Computed values

Crystal & Space group & System & Method & Remark & Result & experimental value \\
\hline
LaAsO$_4$ & I4$_1$/a & - & DFT-r2SCAN & - & elastic constant C$_{16}$ -26.7 GPa & - \\
VNaS$_2$ & R3m & -1% [11$\bar{2}$0] uniaxial strain & DFT-PBEsol & not the ground state & lattice parameter c 19.86 Å; theoretical density 3.247 g/cc; average nearest-neighbor distance 2.519 Å; shortest bond length from S to its first coordination sphere 2.420 Å; maximum distance from S to its first-shell neighbors 2.432 Å; strain averaged over the two transverse directions 0.557 % & unstrained VNaS2 (R3m): a = 3.346, c = 21.02 Å (diffraction) \\